We ran HSE on a (213)-oriented surface of YPS4 (yttrium thiophosphate) (I4_1/acd) (outermost layer S (out of PS), subsurface 2 S (out of Y2S2), S, 2 S, 2 Y (out of Y2S2), P (out of PS) and P3S3, from the bulk band edges) and found that its surface electron affinity χ is 3.94 eV. When Ag3LiSr4Te4F4 (I-42m) is calculated with r²SCAN, the conduction-band effective mass is 0.27 m0. When RhNbTe2 (P2_1/c) is calculated with r²SCAN+rVV10, the average Bader volume per Rh atom is 17.6 Å3, the average Bader volume per Nb atom is 14.5 Å3 and the average Bader volume per Te atom is 32.1 Å3. Experimentally, Ba2SmInTe5 (Cmc21) has a volume of 35.76 Å³/atom (153 K, diffraction). We ran PBE+D3 on Ba2SmInTe5 (Cmc21) and found that its mean atomic volume is 35.6 Å³/atom. We ran r²SCAN on CrTa (P6_3/mmc) and found that its mean atomic volume is 15.0 Å³/atom. When In2Rh2Ba3 (Pbcm) is calculated with r²SCAN, the density of states at the Fermi level is 0.61 per eV per atom. When interstitial Zn in amorphous Ta2O5 is calculated with HSE (remark: this method failed its lab check; a learned potential made the glass; the carrier often lies away from the defect), the σ[ε(+2/+1)] over sites, level referenced to the VBM is 0.21 eV and the σ[ε(+1/0)] over sites, level referenced to the VBM is 0.40 eV. When Ag2SiS3 (P2_1/c) is calculated with r²SCAN, the mean vibrational wavenumber of the Ag sublattice is 65 cm^-1, the mean vibrational wavenumber of the Si sublattice is 381 cm^-1 and the mean vibrational wavenumber of the S sublattice is 251 cm^-1. When Sn5Nb6Sc (R-3m) is calculated with r²SCAN, the reflectivity for light of wavelength 450 nm is 48 %, the reflectivity for light of wavelength 550 nm is 49 %, the reflectivity for light of wavelength 633 nm is 51 % and the reflectivity for light of wavelength 650 nm is 52 %. When ordered Mg0.6Cd0.4O (C2/m) is calculated with HSE, the mean atomic volume is 10.9 Å³/atom. We ran AM05 on NbCo2B4 (Immm) and found that its N(E) within ~0.2 eV of E_F is 0.303 states/eV per atom. We ran r²SCAN on Mn2TaTi3 (P4/mmm) and found that its magnitude of m_s(Mn) with SOC is 1.36 μ_B and its net μ_spin (SOC) is 1.01 μB per formula unit.